{"formula": "Ga2CuIr2CrTi2", "sg": "P-4m2, no. 115", "case": "P-4m2 order with 67% unlike pairs", "xc": "PBEsol+DMFT", "coefficient of the T-linear term in the electronic heat capacity [mJ/(mol K²)]": 14.848}
{"formula": "Ga4Mn", "sg": "Im-3m, no. 229", "case": "at 4 GPa", "xc": "PBEsol+DMFT", "coefficient of the T-linear term in the electronic heat capacity [mJ/(mol K²)]": 17.460, "experiment": "Ga4Mn (Im-3m): Sommerfeld coefficient 9.15 mJ/(mol K²) (at low temperatures, by relaxation calorimetry, on several crystals glued together)"}
{"formula": "L12 Al3Ti", "xc": "PBEsol+DMFT", "coefficient of the T-linear term in the electronic heat capacity [mJ/(mol K²)]": 5.908}
{"formula": "Ruddlesden–Popper V2Sr3O7", "case": "+3.6% uniaxial strain along [100]", "xc": "PBEsol+DMFT", "coefficient of the T-linear term in the electronic heat capacity [mJ/(mol K²)]": 23.14}
{"formula": "Ti2CoN2", "sg": "I4/mmm", "case": "on the lattice of Hf2CoN2", "xc": "PBEsol+DMFT", "coefficient of the T-linear term in the electronic heat capacity [mJ/(mol K²)]": 33.480}
{"formula": "Ni4PtCo4", "sg": "I4/mmm, no. 139", "case": "+1.2% uniaxial strain along [100]", "xc": "PBEsol+DMFT", "coefficient of the T-linear term in the electronic heat capacity [mJ/(mol K²)]": 216.09}
{"formula": "Ti2NbZn3", "sg": "P4/mmm", "xc": "PBEsol+DMFT", "coefficient of the T-linear term in the electronic heat capacity [mJ/(mol K²)]": 21.150}
{"formula": "Ni4Hg3Si", "sg": "P4/mmm, no. 123", "case": "at 9 GPa", "xc": "PBEsol+DMFT", "coefficient of the T-linear term in the electronic heat capacity [mJ/(mol K²)]": 9.920}
{"formula": "GaMnNbC", "sg": "P-6m2, no. 187", "xc": "PBEsol+DMFT", "coefficient of the T-linear term in the electronic heat capacity [mJ/(mol K²)]": 22.772}
{"formula": "Zr4MoHfN6", "sg": "Pm, no. 6", "case": "+2.4% uniaxial strain along [001]", "xc": "PBEsol+DMFT", "coefficient of the T-linear term in the electronic heat capacity [mJ/(mol K²)]": 9.41}
{"formula": "GaNiZr2", "sg": "P4/mmm, no. 123", "xc": "PBEsol+DMFT", "coefficient of the T-linear term in the electronic heat capacity [mJ/(mol K²)]": 10.544}
{"formula": "In5TiSc4", "sg": "P4/mmm, no. 123", "xc": "PBEsol+DMFT", "coefficient of the T-linear term in the electronic heat capacity [mJ/(mol K²)]": 34.85}
{"formula": "WTiTa2O8", "sg": "Cm", "case": "on the lattice of WTiV2O8", "xc": "PBEsol+DMFT", "coefficient of the T-linear term in the electronic heat capacity [mJ/(mol K²)]": 3.59}
{"formula": "RuCrMo2N4(10-10) slab", "sg": "P-3m1, no. 164", "case": "4.9 Å film", "xc": "PBEsol+DMFT", "coefficient of the T-linear term in the electronic heat capacity [mJ/(mol K²)]": 16.400}
{"formula": "MoSnS3Te", "sg": "P3m1, no. 156", "xc": "PBEsol+DMFT", "coefficient of the T-linear term in the electronic heat capacity [mJ/(mol K²)]": 1.764}
{"formula": "In3RuY2", "sg": "P63/mmc, no. 194", "xc": "PBEsol+DMFT", "coefficient of the T-linear term in the electronic heat capacity [mJ/(mol K²)]": 8.610}
{"formula": "Ru2CoNiAl4", "sg": "P4mm", "xc": "PBEsol+DMFT", "coefficient of the T-linear term in the electronic heat capacity [mJ/(mol K²)]": 10.688}
{"formula": "Ta2Al5Co", "sg": "Cmmm", "xc": "PBEsol+DMFT", "remark": "not the ground state", "coefficient of the T-linear term in the electronic heat capacity [mJ/(mol K²)]": 37.008}
{"formula": "Ni3TlO6(010) slab", "sg": "C2/m, no. 12", "case": "12.7 Å film", "xc": "PBEsol+DMFT", "coefficient of the T-linear term in the electronic heat capacity [mJ/(mol K²)]": 33.94}
{"formula": "AgNiCo2(100) slab", "sg": "I4/mmm, no. 139", "case": "3.6 Å film", "xc": "PBEsol+DMFT", "coefficient of the T-linear term in the electronic heat capacity [mJ/(mol K²)]": 223.60}
{"formula": "AgNbHf", "sg": "P4/nmm, no. 129", "xc": "PBEsol+DMFT", "coefficient of the T-linear term in the electronic heat capacity [mJ/(mol K²)]": 5.763}
{"formula": "VHf2S2Se4", "sg": "P3m1, no. 156", "case": "on the lattice of Hf2ZrS2Se4", "xc": "PBEsol+DMFT", "coefficient of the T-linear term in the electronic heat capacity [mJ/(mol K²)]": 89.109}
{"formula": "CoSn4", "sg": "P4/nbm", "case": "-0.5% biaxial strain in the (001) plane", "xc": "PBEsol+DMFT", "coefficient of the T-linear term in the electronic heat capacity [mJ/(mol K²)]": 6.275}
{"formula": "NiCoLaAs2", "sg": "I-4m2, no. 119", "xc": "PBEsol+DMFT", "coefficient of the T-linear term in the electronic heat capacity [mJ/(mol K²)]": 17.420}